{"compound": "Na2SrSeS", "space_group": "P3m1", "system": "3 + 3 superlattice", "method": "hybrid DFT (HSE06)", "volume [Å³/atom]": 26.2}
{"compound": "marcasite-type RuAs2", "space_group": "Pnnm", "method": "PET-OMat-S+D3(BJ) (machine-learned potential)", "volume [Å³/atom]": 16.6, "expt.": "volume = 16.61 Å³/atom (diffraction)"}
{"compound": "Li2Tl2GeTe4", "space_group": "Ibam", "method": "r2SCAN+rVV10", "volume [Å³/atom]": 30.7}
{"compound": "SrCaAgMg", "space_group": "P21/m", "method": "DFT (PBEsol)", "volume [Å³/atom]": 30.7}
{"compound": "BaIBr", "space_group": "Pnma", "method": "PET-OMAD-S (machine-learned potential)", "volume [Å³/atom]": 35.9}
{"compound": "Fe2CoAlC", "space_group": "P4/mmm", "system": "at 3 GPa", "method": "DFT (PBEsol)", "volume [Å³/atom]": 10.0}
{"compound": "Cs2KRuO4", "space_group": "I-4", "method": "DFT (r2SCAN)", "volume [Å³/atom]": 22.2}
{"compound": "CdO", "space_group": "Pm-3n", "method": "DFT (r2SCAN)", "volume [Å³/atom]": 20.0, "expt.": "CdO (Fm-3m): volume = 12.94 Å³/atom (diffraction)"}
{"compound": "RbNaNpF6", "space_group": "P-31c", "method": "r2SCAN+U", "volume [Å³/atom]": 20.4}
{"compound": "Mn3WO6", "space_group": "R-3", "method": "r2SCAN+U+rVV10", "volume [Å³/atom]": 11.9, "expt.": "volume = 11.96 Å³/atom (diffraction)"}
{"compound": "Lu2PdAg", "space_group": "P4/mmm", "system": "+0.5% uniaxial strain along [110]", "method": "DFT (PBEsol)", "volume [Å³/atom]": 20.5}
{"compound": "L12 FePd3", "space_group": "Pm-3m", "method": "DFT (r2SCAN)", "volume [Å³/atom]": 14.5}
{"compound": "Ag2CdPbS4", "space_group": "I-42m", "method": "hybrid DFT (HSE06)", "volume [Å³/atom]": 25.5}
{"compound": "MgMn5Ti(PO4)6", "space_group": "P1", "method": "r2SCAN+U", "volume [Å³/atom]": 12.4}
{"compound": "ordered MgSe0.75S0.25", "space_group": "P63mc", "method": "DFT (r2SCAN)", "volume [Å³/atom]": 25.2}
{"compound": "Na2Zn2Si2O7", "space_group": "Ama2", "method": "DFT (r2SCAN)", "volume [Å³/atom]": 12.3}
{"compound": "TaTiRu6", "space_group": "P4/mmm", "method": "HISS+SOC", "volume [Å³/atom]": 13.9}
{"compound": "Cd2Zn2SeTe3", "space_group": "P3m1", "method": "DFT (PBEsol)", "volume [Å³/atom]": 29.3}
{"compound": "La2Ni4InSi3", "space_group": "P-4m2", "method": "DFT (r2SCAN)", "volume [Å³/atom]": 17.1}
{"compound": "Sc2PdAuAg2", "space_group": "Amm2", "method": "HSEsol", "volume [Å³/atom]": 17.6}
{"compound": "(NHXeSF5)(AsF6)", "space_group": "P-1", "method": "r2SCAN+rVV10", "volume [Å³/atom]": 13.2}
{"compound": "Ca4Cu3AuGa2", "space_group": "Cm", "method": "MS0", "volume [Å³/atom]": 21.3}
{"compound": "Y2AlN3", "space_group": "Immm", "system": "+2.4% biaxial strain in the (010) plane", "method": "PET-OMat-S (machine-learned potential)", "volume [Å³/atom]": 13.3}
{"compound": "ErCo3B2", "space_group": "P6/mmm", "method": "DFT (r2SCAN)", "volume [Å³/atom]": 10.6, "expt.": "volume = 10.94 Å³/atom (diffraction)"}